Simulation summary

[r²SCANh] sulvanite-type copper niobium selenide: computed band gap = 2.16 eV; vs experiment: band gap 2.14 eV (powder, optical absorption)
[vdW-DF-cx] TlLaOF2 (P4/nmm, #129): computed band gap = 2.48 eV